DFT results

With r2SCAN+U, we obtain for La₂BiNiO₆ (space group P2₁/c) a phonon entropy Sph(50 K) of 23 J/(mol K), a phonon entropy Sph(100 K) of 75 J/(mol K), a phonon entropy Sph(200 K) of 179 J/(mol K), a phonon entropy Sph(298 K) of 260 J/(mol K), a phonon entropy Sph(600 K) of 421 J/(mol K) and a phonon entropy Sph(1000 K) of 545 J/(mol K).
Calculations on NaBa3IrO6 (space group R-3c) with DFT (r2SCAN) yield a phonon entropy Sph(50 K) of 26 J/(mol K), a phonon entropy Sph(100 K) of 87 J/(mol K), a phonon entropy Sph(200 K) of 199 J/(mol K), a phonon entropy Sph(298 K) of 287 J/(mol K), a phonon entropy Sph(600 K) of 462 J/(mol K) and a phonon entropy Sph(1000 K) of 598 J/(mol K).
Calculations on SnTe (space group Pnma) with r2SCAN+rVV10 yield a phonon entropy Sph(50 K) of 22.8 J/(mol K), a phonon entropy Sph(100 K) of 48.8 J/(mol K), a phonon entropy Sph(200 K) of 80.6 J/(mol K), a phonon entropy Sph(298 K) of 100.0 J/(mol K), a phonon entropy Sph(600 K) of 134.6 J/(mol K) and a phonon entropy Sph(1000 K) of 160.0 J/(mol K). In the lab, SnTe (Fm-3m) shows a standard entropy of 98.7 J/(mol K) (298 K).
With DFT (r2SCAN), we obtain for sinoite (Si₂ON₂) a phonon entropy Sph(50 K) of 1.0 J/(mol K), a phonon entropy Sph(100 K) of 7.5 J/(mol K), a phonon entropy Sph(200 K) of 28.0 J/(mol K), a phonon entropy Sph(298 K) of 50.5 J/(mol K), a phonon entropy Sph(600 K) of 111.0 J/(mol K) and a phonon entropy Sph(1000 K) of 166.5 J/(mol K). Measurements on Si2ON2 (Cmc21) find a standard entropy of 45.35 J/(mol K) (sinoite, 298.15 K).
Calculations on YNiIn₂ (space group Cmcm) with DFT (r2SCAN) yield a phonon entropy Sph(50 K) of 18.0 J/(mol K), a phonon entropy Sph(100 K) of 58.0 J/(mol K), a phonon entropy Sph(200 K) of 116.8 J/(mol K), a phonon entropy Sph(298 K) of 154.4 J/(mol K), a phonon entropy Sph(600 K) of 222.8 J/(mol K) and a phonon entropy Sph(1000 K) of 273.6 J/(mol K).
With DFT (r2SCAN), we obtain for SrGe₄O₉ (space group P321) a phonon entropy Sph(50 K) of 21 J/(mol K), a phonon entropy Sph(100 K) of 71 J/(mol K), a phonon entropy Sph(200 K) of 175 J/(mol K), a phonon entropy Sph(298 K) of 263 J/(mol K), a phonon entropy Sph(600 K) of 463 J/(mol K) and a phonon entropy Sph(1000 K) of 630 J/(mol K).
With DFT (r2SCAN), we obtain for KNaNdNbO₅ (space group P4/nmm) a phonon entropy Sph(50 K) of 18.9 J/(mol K), a phonon entropy Sph(100 K) of 62.1 J/(mol K), a phonon entropy Sph(200 K) of 145.8 J/(mol K), a phonon entropy Sph(298 K) of 212.4 J/(mol K), a phonon entropy Sph(600 K) of 351.9 J/(mol K) and a phonon entropy Sph(1000 K) of 461.7 J/(mol K).
With DFT (r2SCAN), we obtain for LaCrO₄(OH) (space group P2₁/c) a phonon entropy Sph(50 K) of 15.2 J/(mol K), a phonon entropy Sph(100 K) of 49.6 J/(mol K), a phonon entropy Sph(200 K) of 113.6 J/(mol K), a phonon entropy Sph(298 K) of 164.0 J/(mol K), a phonon entropy Sph(600 K) of 274.4 J/(mol K) and a phonon entropy Sph(1000 K) of 366.4 J/(mol K).
Calculations on ramsdellite TiO₂ with DFT (r2SCAN) yield a phonon entropy Sph(50 K) of 2.1 J/(mol K), a phonon entropy Sph(100 K) of 9.3 J/(mol K), a phonon entropy Sph(200 K) of 29.7 J/(mol K), a phonon entropy Sph(298 K) of 49.2 J/(mol K), a phonon entropy Sph(600 K) of 93.0 J/(mol K) and a phonon entropy Sph(1000 K) of 129.0 J/(mol K). Experiment gives TiO2 (phase not stated) a standard entropy of 50.6 J/(mol K) (298 K).
With DFT (r2SCAN), we obtain for BiTiRuO₆ (space group P312) a phonon entropy Sph(50 K) of 18.0 J/(mol K), a phonon entropy Sph(100 K) of 54.0 J/(mol K), a phonon entropy Sph(200 K) of 126.9 J/(mol K), a phonon entropy Sph(298 K) of 189.9 J/(mol K), a phonon entropy Sph(600 K) of 325.8 J/(mol K) and a phonon entropy Sph(1000 K) of 435.6 J/(mol K).
With r2SCAN+rVV10, we obtain for Cu₂ZnMnTe₄ (space group I-42m) a phonon entropy Sph(50 K) of 64.0 J/(mol K), a phonon entropy Sph(100 K) of 146.4 J/(mol K), a phonon entropy Sph(200 K) of 263.2 J/(mol K), a phonon entropy Sph(298 K) of 338.4 J/(mol K), a phonon entropy Sph(600 K) of 475.2 J/(mol K) and a phonon entropy Sph(1000 K) of 576.8 J/(mol K).
Calculations on Be2TeS (space group I-42d) with DFT (r2SCAN) yield a phonon entropy Sph(50 K) of 6.0 J/(mol K), a phonon entropy Sph(100 K) of 21.6 J/(mol K), a phonon entropy Sph(200 K) of 54.4 J/(mol K), a phonon entropy Sph(298 K) of 82.8 J/(mol K), a phonon entropy Sph(600 K) of 143.6 J/(mol K) and a phonon entropy Sph(1000 K) of 192.4 J/(mol K).
Calculations on alpha-FeSO₄ with r2SCAN+U yield a phonon entropy Sph(50 K) of 6.0 J/(mol K), a phonon entropy Sph(100 K) of 25.2 J/(mol K), a phonon entropy Sph(200 K) of 66.6 J/(mol K), a phonon entropy Sph(298 K) of 101.4 J/(mol K), a phonon entropy Sph(600 K) of 181.2 J/(mol K) and a phonon entropy Sph(1000 K) of 250.8 J/(mol K). Measurements on it find a standard entropy of 121 J/(mol K) (298.15 K).
Calculations on Mn₃O₄ (space group I4₁/amd) with r2SCAN+U yield a phonon entropy Sph(50 K) of 5.6 J/(mol K), a phonon entropy Sph(100 K) of 26.6 J/(mol K), a phonon entropy Sph(200 K) of 80.5 J/(mol K), a phonon entropy Sph(298 K) of 128.1 J/(mol K), a phonon entropy Sph(600 K) of 233.8 J/(mol K) and a phonon entropy Sph(1000 K) of 319.2 J/(mol K). As measured, Mn3O4 (I41/amd) has a standard entropy of 154 J/(mol K) (tetragonal, 298 K).
Calculations on BaAlF6 (space group R-3m) with DFT (r2SCAN) yield a phonon entropy Sph(50 K) of 24.8 J/(mol K), a phonon entropy Sph(100 K) of 73.6 J/(mol K), a phonon entropy Sph(200 K) of 158.4 J/(mol K), a phonon entropy Sph(298 K) of 222.4 J/(mol K), a phonon entropy Sph(600 K) of 350.4 J/(mol K) and a phonon entropy Sph(1000 K) of 449.6 J/(mol K).
Calculations on Rb₂SrP₂O₆ (space group C2/m) with DFT (r2SCAN) yield a phonon entropy Sph(50 K) of 34 J/(mol K), a phonon entropy Sph(100 K) of 99 J/(mol K), a phonon entropy Sph(200 K) of 201 J/(mol K), a phonon entropy Sph(298 K) of 277 J/(mol K), a phonon entropy Sph(600 K) of 436 J/(mol K) and a phonon entropy Sph(1000 K) of 566 J/(mol K).
Calculations on Bi₂Te₃ (space group P-3m1) with r2SCAN+rVV10 yield a phonon entropy Sph(50 K) of 59.5 J/(mol K), a phonon entropy Sph(100 K) of 127.0 J/(mol K), a phonon entropy Sph(200 K) of 207.5 J/(mol K), a phonon entropy Sph(298 K) of 256.5 J/(mol K), a phonon entropy Sph(600 K) of 343.0 J/(mol K) and a phonon entropy Sph(1000 K) of 406.5 J/(mol K). When Bi2Te3 (R-3m) is measured, the standard entropy is 260.9 J/(mol K) (298 K).
With r2SCAN+rVV10, we obtain for K₂GeAs₂ (space group Ibam) a phonon entropy Sph(50 K) of 31.0 J/(mol K), a phonon entropy Sph(100 K) of 81.5 J/(mol K), a phonon entropy Sph(200 K) of 153.5 J/(mol K), a phonon entropy Sph(298 K) of 200.5 J/(mol K), a phonon entropy Sph(600 K) of 285.5 J/(mol K) and a phonon entropy Sph(1000 K) of 349.0 J/(mol K).
With r2SCAN+rVV10, we obtain for Hg2CdTe2Se (space group Cmc21) a phonon entropy Sph(50 K) of 82.8 J/(mol K), a phonon entropy Sph(100 K) of 156.0 J/(mol K), a phonon entropy Sph(200 K) of 249.6 J/(mol K), a phonon entropy Sph(298 K) of 307.2 J/(mol K), a phonon entropy Sph(600 K) of 410.4 J/(mol K) and a phonon entropy Sph(1000 K) of 486.6 J/(mol K).
With r2SCAN+rVV10, we obtain for LaGaBi₂ (space group P6/mmm) a phonon entropy Sph(50 K) of 38.0 J/(mol K), a phonon entropy Sph(100 K) of 88.8 J/(mol K), a phonon entropy Sph(200 K) of 151.6 J/(mol K), a phonon entropy Sph(298 K) of 190.4 J/(mol K), a phonon entropy Sph(600 K) of 259.2 J/(mol K) and a phonon entropy Sph(1000 K) of 310.0 J/(mol K).
With DFT (r2SCAN), we obtain for KVO₃ (space group Pbcm) a phonon entropy Sph(50 K) of 16.0 J/(mol K), a phonon entropy Sph(100 K) of 43.5 J/(mol K), a phonon entropy Sph(200 K) of 90.5 J/(mol K), a phonon entropy Sph(298 K) of 126.0 J/(mol K), a phonon entropy Sph(600 K) of 200.0 J/(mol K) and a phonon entropy Sph(1000 K) of 260.0 J/(mol K).
Calculations on Sc(NH₃)Cl₃ (space group P-1) with r2SCAN+rVV10 yield a phonon entropy Sph(50 K) of 23.2 J/(mol K), a phonon entropy Sph(100 K) of 63.2 J/(mol K), a phonon entropy Sph(200 K) of 132.0 J/(mol K), a phonon entropy Sph(298 K) of 181.6 J/(mol K), a phonon entropy Sph(600 K) of 281.6 J/(mol K) and a phonon entropy Sph(1000 K) of 364.0 J/(mol K).
With r2SCAN+rVV10, we obtain for LiBaAs (space group P-6m2) a phonon entropy Sph(50 K) of 15.9 J/(mol K), a phonon entropy Sph(100 K) of 42.0 J/(mol K), a phonon entropy Sph(200 K) of 80.4 J/(mol K), a phonon entropy Sph(298 K) of 106.8 J/(mol K), a phonon entropy Sph(600 K) of 156.9 J/(mol K) and a phonon entropy Sph(1000 K) of 194.4 J/(mol K).
With r2SCAN+U, we obtain for monoclinic FePO₄ a phonon entropy Sph(50 K) of 6.6 J/(mol K), a phonon entropy Sph(100 K) of 25.2 J/(mol K), a phonon entropy Sph(200 K) of 65.4 J/(mol K), a phonon entropy Sph(298 K) of 100.2 J/(mol K), a phonon entropy Sph(600 K) of 180.0 J/(mol K) and a phonon entropy Sph(1000 K) of 249.6 J/(mol K). As measured, FePO4 (P3121) has a standard entropy of 122.2 J/(mol K) (298.15 K, PPMS calorimetry).